DFT results

Task: estimate the PET-OMAD-S (machine-learned potential) result for Al1 As3 In2 (space group I-4m2, tetragonal).
Answer: VRH shear modulus G 27.43 GPa, VRH Young's modulus 71.02 GPa, second-order elastic constant C11 100.6 GPa, second-order elastic constant C12 27.41 GPa, second-order elastic constant C13 45.61 GPa and second-order elastic constant C33 79.91 GPa

Task: estimate the DFT (r2SCAN) result for Al8 W3 (space group C2/m, monoclinic).
Answer: ΔEf -0.20 eV per atom

Task: estimate the DFT (r2SCAN) result for B1 Ca1 Cu1 O4 (space group Pmma, orthorhombic) (remark: the magnetic order is undecided).
Answer: magnetic moment per atom 0.06 μ_B/atom

Q: What does PET-MAD, by classical dynamics give for F6 Hg1 Rb2 Sr1 (space group P2_1/c, monoclinic) (element: F, temperature: 800, vacancies: 0) (remark: an upper limit)?
A: The log10 D*(F) at 800 K (value or upper limit, perfect crystal, universal-potential MD) is -8.35 cm²/s and the log ionic conductivity log₁₀ σ_F at 800 K, or its upper bound, from universal-potential MD simulations of the ideal crystal is -3.20 S/cm.

Task: estimate the r2SCAN+U result for O5 V2 (space group Cc, monoclinic).
Answer: ΔEf -2.28 eV per atom
As measured, O5 V2 (Pmmn) has a formation enthalpy of -1552 kJ/mol (298 K).

Task: estimate the DFT (r2SCAN) result for BaPdSb (space group P63/mmc).
Answer: volumetric mass density 6.70 g/cm3, E_compound − E_competing phases -33 meV per atom, energy of cohesion 3.93 eV per atom and electronic DOS g(EF) 0.69 per eV per atom

Task: estimate the DFT (PBE) result for a neutral hydrogen interstitial defect (H_i) in As1 Na3 (space group P6_3/mmc, hexagonal) (24-atom supercell) (remark: doubtful).
Answer: net μ_spin per cell 0.424 Bohr magnetons and largest atomic spin magnetic moment 0.036 Bohr magnetons

Q: What does r2SCAN+U give for LiV2O4 (space group P2/m)?
A: The largest atom-resolved magnetic moment is 1.40 Bohr magnetons, the net magnetization is 0.54 T, the absolute spin polarisation at the Fermi level is 100 % and the lowest energy among non-FM spin configurations, referenced to FM is 21 meV per magnetic atom.

Task: estimate the DFT (r2SCAN) result for K2 O4 Sr1 (space group P-6m2, hexagonal).
Answer: magnetic moment per atom 0.00 μ_B/atom

Task: estimate the the Wannier-Mott model (on r2SCAN's masses and permittivity) result for Mo3 S4 Zn1 (space group P1, triclinic).
Answer: exciton Bohr radius (Wannier-Mott model) 12.8 angstrom and Wannier-Mott exciton binding energy 0.043 eV

Task: estimate the r2SCAN+rVV10 result for Ag4 Ba3 S5 (space group P6_3/mmc, hexagonal).
Answer: volumetric mass density 5.54 g/cm3, E_compound − E_competing phases 22 meV per atom and energy of cohesion 4.17 eV per atom

Q: What does DFT (PBEsol) give for ordered CsI0.25Br0.75 (space group Im-3m, cubic)?
A: The me* is 0.30 m_0.

Q: What does DFT (r2SCAN) give for V (space group Im-3m, cubic) (remark: doubtful)?
A: The electron-phonon coupling strength λ is 2.123 and the electronic MFP λe (T = 300 K) is 1.253 nm.
In the lab, it shows an electron–phonon coupling constant of 0.82 (inversion of superconducting tunnelling spectra).

Task: estimate the r2SCAN+rVV10 result for Hg1 Pb1 Sr2 (space group Fm-3m, cubic).
Answer: volumetric mass density 7.45 g/cm3, E_compound − E_competing phases -65 meV per atom and energy of cohesion 2.66 eV per atom

Task: estimate the PBEsol+DMFT at 600 K result for O6 Pb2 Tc1 Ti1 (space group Amm2, orthorhombic) (double counting: following, kelvin: 600).
Answer: smaller of the magnetic-ion shares of the valence and conduction band edge states in DMFT, taken as 0 when no gap exists or a wide band sets it 67 %

Task: estimate the DFT (r2SCAN) result for Mg1 O4 Pt3 (space group C2/m, monoclinic).
Answer: mean atomic volume 11.8 Å3/atom

Q: What does DFT (r2SCAN) give for Au2 Lu1 Zn1 (space group R-3m, rhombohedral)?
A: The mean atomic volume is 18.8 Å3/atom.

Task: estimate the PET-OMat-S (machine-learned potential) result for Mg3 S1 Te2 (space group C2/m, monoclinic).
Answer: ΔEf -0.95 eV per atom

Q: What does PBEsol, on the structure from HSE06 give for Ca1 O9 Sr4 (space group I4/mmm, tetragonal)?
A: The optical dielectric constant ε∞ (PBEsol) is 3.47.

Q: What does DFT (PBEsol) give for C2 Si1 W1 (space group P3m1, trigonal)?
A: The ΔEf is 0.22 eV per atom.

Task: estimate the DFT (r2SCAN) result for ordered Hf0.5Ti0.5N (space group P4/mmm, tetragonal).
Answer: density of states within about 0.4 eV of the Fermi energy 0.391 states/eV per atom

Q: What does DFT (r2SCAN) give for Co4 Mn1 Y1 (space group P6/mmm, hexagonal)?
A: The largest atom-resolved magnetic moment is 3.28 Bohr magnetons, the net magnetization is 1.29 T, the absolute spin polarisation at the Fermi level is 60 % and the lowest energy among non-FM spin configurations, referenced to FM is 98 meV per magnetic atom.

Task: estimate the r2SCAN+U result for Cl3 Mn1 Na1 (space group P6_322, hexagonal).
Answer: ΔEf -1.75 eV per atom
Experiment gives Cl3 Mn1 Na1 (R-3) a formation enthalpy of -214.5 kcal/mol (298 K, solution calorimetry).

Q: What does G0W0 with the Bethe-Salpeter equation (from r2SCAN) give for Al1 Ba2 O6 Ta1 (space group Fm-3m, cubic)?
A: The calculated G0W0+BSE optical gap is 4.85 eV, the lowest direct exciton energy (G0W0+BSE) is 4.85 eV and the calculated excitonic binding energy entering the optical bandgap is 0.85 eV.

Task: estimate the MACE-MPA-0 (machine-learned potential) result for Al2 Ga1 N3 (space group Immm, orthorhombic) (in the unit cell of Sc2GaN3) (remark: without LO-TO splitting).
Answer: highest phonon wavenumber at q = 0 (without LO–TO splitting) 478 1/cm

Q: What does DFT (r2SCAN) give for F2 Li6 Mg1 Mo1 O6 (space group Fm-3m, cubic)?
A: The rigidity modulus is 97 GPa and the E is 234 GPa.

Task: estimate the hybrid DFT (HSE06) result for Cd2TeSe (space group R3m).
Answer: calculated Eg 1.03 eV

Q: What does a learned potential, quasi-harmonic to first order, on a structure that the potential relaxed and DFT didn't give for Au2 Ga4 Li1 (space group R-3m, rhombohedral)?
A: The MLIP-predicted CLTE at room temperature, averaged over the three axes is 19.0 ppm/K, the mean Grüneisen constant at room temperature using a machine-learned force field is 2.05, the αV KT (300 K, ML potential) is 4.81 MPa/K, the linear thermal expansion coefficient along the a axis at room temperature from a machine-learning potential is 18.6 ppm/K, the coefficient of thermal expansion in the b direction at room temperature calculated with a machine learning interatomic potential is 18.6 ppm/K and the axial thermal expansivity (1/c)(dc/dT) at room temperature from an ML potential is 19.8 ppm/K.

Task: estimate the DFT (r2SCAN) result for a neutral tin-on-sulfur antisite (Sn_S) (next to 2 Hf and 1 Sn) in a sheet of Hf2 S6 Sn1 (27-atom supercell) (remark: doubtful: the k-points may have missed a band edge, or a crossing of bands).
Answer: electron affinity 5.41 eV

Task: estimate the evGW0 result for Ba2 O8 Si2 Ti1 (space group P4bm, tetragonal).
Answer: calculated Eg 7.37 eV

Task: estimate the hybrid DFT (HSE06) result for wurtzite-kesterite Cu2ZnSnS4.
Answer: calculated lowest direct bandgap 1.36 eV

Task: estimate the DFT (PBEsol) result for a neutral missing cobalt atom (V_Co) in Co2 Ge2 Y1 (space group I4/mmm, tetragonal) (25-atom supercell) (remark: doubtful: the average over energy may be far from the value at the Fermi level itself, and can even change the other way).
Answer: density of states within about 0.4 eV of the Fermi energy 0.652 states/eV per atom